PbFCl-type zirconium oxysulfide, electron transport by HSE06 with spin–orbit coupling => maximum power factor divided by relaxation time at 300 K 2.9 ×10¹⁰ W/(m K² s), maximum power factor divided by relaxation time at 600 K 8.2 ×10¹⁰ W/(m K² s), maximum power factor divided by relaxation time at 900 K 15 ×10¹⁰ W/(m K² s)
Pd2V3 (I4/mmm, No. 139) by DFT-r2SCAN (remark: The state that began with all its spins parallel has lost its moments, and lies 16 meV per spin above this order in r2SCAN, which is far less than parallel spins do in the model. So its spins don't follow the model, and none of these values can be relied on) => magnetic transition temperature from mean-field theory (MFT) 764 K, width of the magnon spectrum 492 meV
Ag2BaF8Zr (P2/m, No. 10) by DFT-r2SCAN => electron effective mass at 9° from the normal to the ab plane 0.60 m_0, effective electron mass in the b direction 0.62 m_0, electron effective mass me* at 9° from a 0.68 m_0
RbAg2PO4 (I-42m) by DFT-r2SCAN => net magnetization 0.00 μB per atom
GeSeY2 (I4_1/amd, No. 141) by r2SCAN+rVV10 => mean Bader charge on yttrium atoms 1.75 e, mean Bader charge on germanium atoms -2.01 e, mean Bader charge on selenium atoms -1.50 e
Au2MgPd3 (Cmmm, No. 65) by DFT-r2SCAN => C44 76.6 GPa, C55 78.2 GPa, C66 54.6 GPa
uranyl selenite (UO2(SeO3)) (P2_1/m, No. 11), electron transport by r2SCAN with spin–orbit coupling (remark: The electrons are so heavy that they may hop rather than move in bands, which the calculation assumes) => maximum power factor divided by relaxation time at 300 K 3.4 ×10¹⁰ W/(m K² s), maximum power factor divided by relaxation time at 600 K 2.5 ×10¹⁰ W/(m K² s), maximum power factor divided by relaxation time at 900 K 2.0 ×10¹⁰ W/(m K² s)
magnesium tetraboride (MgB4) (Pnma, No. 62) by DFT-r2SCAN => V/N 8.9 Å3/atom [observed: volume 9.04 Å³/atom (diffraction)]
Ca2GaSnN (P21/m) by DFT-r2SCAN => C44 27.6 GPa, C55 28.2 GPa, C66 43.1 GPa, C15 8.0 GPa, C25 3.1 GPa, C35 6.5 GPa
Fe5Ni7 (C2/m, No. 12) by DFT-r2SCAN => plasma energy ħω_p 5.95 eV, square root of the mean-square Fermi velocity 4.93 ×10⁵ m/s, ρλ 9.54 ×10⁻¹⁶ Ω m², lowest free-carrier plasma energy 5.44 eV, maximum Drude plasma frequency 6.69 eV, ρλ along the most favorable axis 6.20 ×10⁻¹⁶ Ω m²
BaGa2AlGe (Imm2) by DFT-r2SCAN => CIELAB lightness L* 82, a* 0.00, CIELAB yellow-blue coordinate b* -1, chroma in the CIE L*a*b* colour space 1
AgAuO2 (P2_1/c, No. 14), vacant oxygen site, in equilibrium with the phases into which the crystal would decompose by r2SCAN with HSE06 band edges => ΔEf(q = 0) with the Fermi energy at the VBM 1.30 eV, ΔEf(q = -1) with the Fermi energy at the VBM 2.74 eV, ΔEf(q = -2) with the Fermi energy at the VBM 4.52 eV
MgS4ScZr (Imma, No. 74) by DFT-r2SCAN => absolute value of the nuclear quadrupole coupling constant of scandium 2.79 MHz, maximum scandium nuclear quadrupole resonance (NQR) frequency 0.590 MHz, principal EFG component Vzz at the Zr site -2.14 ×10²¹ V/m², η of the EFG at Zr 0.47, absolute value of the nuclear quadrupole coupling constant of zirconium 9.12 MHz, maximum zirconium nuclear quadrupole resonance (NQR) frequency 2.63 MHz
AuRhTe4 (P2/m, No. 10) by r2SCAN+rVV10 => Fermi-level density of states g(EF) in the presence of SOC 0.25 per eV per atom
CaCu2S2 (P-3m1, No. 164) by DFT-r2SCAN => ΔHf -1.10 eV per atom
Sc6MnP2 (P-62m) by DFT-r2SCAN => plasma energy ħω_p 1.77 eV, square root of the mean-square Fermi velocity 2.24 ×10⁵ m/s, ρλ 39.2 ×10⁻¹⁶ Ω m², lowest free-carrier plasma energy 1.39 eV, maximum Drude plasma frequency 2.35 eV, ρλ along the most favorable axis 21.9 ×10⁻¹⁶ Ω m²
TaNbW4 (P-1) by N12 => ΔHf -0.08 eV per atom
HfNbO6Sr2 (P4/mmm, No. 123) by DFT-r2SCAN => maximum sphere-projected spin moment 0.30 μ_B
As2Co2Eu (I4/mmm, No. 139), dilute Cu impurity by DFT-r2SCAN (remark: it replaces Co; with a chemical potential of -0.12 eV for the replaced atom) => heat of solution ΔH_sol from the pure element 0.18 eV
Hg2Mg2PbTe5 (R3m, No. 160) by DFT-r2SCAN => calculated band gap 0.42 eV
AsNb2P5Ta2V2 (Cm, No. 8) by DFT-PBEsol => V/N 14.9 Å3/atom
Cu2MgS4Ti (I-42m, No. 121) by DFT-r2SCAN => ΔHf -1.07 eV per atom
CaFSe2Sn (P4/nmm, No. 129) by r2SCAN+rVV10 => principal EFG component Vzz at the F site 0.69 ×10²¹ V/m², η of the EFG at F 0.00
C2H8CdCl3N (P21/c) by r2SCAN+rVV10 => effective mass of electrons 0.96 m_0